Values from experiment

[measured] Cr2GeC (MAX phase, P63/mmc, 8 atoms per cell): volume of the unit cell = 91.29 Å³, or 11.41 Å³ per atom
[measured] AgCNO (Cmcm, 16 atoms per cell, crystal structure redetermination): volume of the unit cell = 242.1 Å³, or 15.13 Å³ per atom
[measured] CaF2 (cubic, Fm-3m, Z = 4): volume of the unit cell = 162.8 Å³, or 13.56 Å³ per atom
[measured] C9H8 (C2/c, Z = 8, 296 K, diffraction): volume of the unit cell = 1248 Å³, or 9.17 Å³ per atom
[measured] NaNbO3 (R3c, hexagonal axes, 30 atoms per cell, 12 K, neutron powder diffraction): volume of the unit cell = 356.1 Å³, or 11.87 Å³ per atom
[measured] GaAs (zincblende, F-43m, Z = 4, 298 K): volume of the unit cell = 180.4 Å³, or 22.55 Å³ per atom
[measured] Sr2MnClO3 (P4/nmm, Z = 2, diffraction): volume of the unit cell = 217.5 Å³, or 15.54 Å³ per atom
[measured] BaMg4Si3 (P4/mmm, 8 atoms per cell, 293 K, diffraction): volume of the unit cell = 183.2 Å³, or 22.90 Å³ per atom
[measured] B5H8C2 (C2/c, 120 atoms per cell, 173 K, diffraction): volume of the unit cell = 1067 Å³, or 8.89 Å³ per atom
[measured] RbAuBr4 (P21/c, 12 atoms per cell, diffraction): volume of the unit cell = 406.5 Å³, or 33.87 Å³ per atom
[measured] InVO4 (Cmcm, 24 atoms per cell, powder X-ray diffraction): volume of the unit cell = 323.5 Å³, or 13.48 Å³ per atom
[measured] Nd (bcc, Im-3m, 2 atoms per cell, 1123 K, X-ray diffraction): volume of the unit cell = 69.93 Å³, or 34.97 Å³ per atom
[measured] K2Pb(OH)6 (R-3, hexagonal axes, Z = 3, diffraction): volume of the unit cell = 492.6 Å³, or 10.95 Å³ per atom
[measured] Na2CdH8S2O12 (P21/c, Z = 2, 298 K, diffraction): volume of the unit cell = 522 Å³, or 10.44 Å³ per atom
[measured] BiNBa3 (2H, BaNiO3 type, P63/mmc, 10 atoms per cell): volume of the unit cell = 335.1 Å³, or 33.51 Å³ per atom
[measured] AgZn (β', CsCl type, Pm-3m, Z = 1, 298 K): volume of the unit cell = 31.55 Å³, or 15.78 Å³ per atom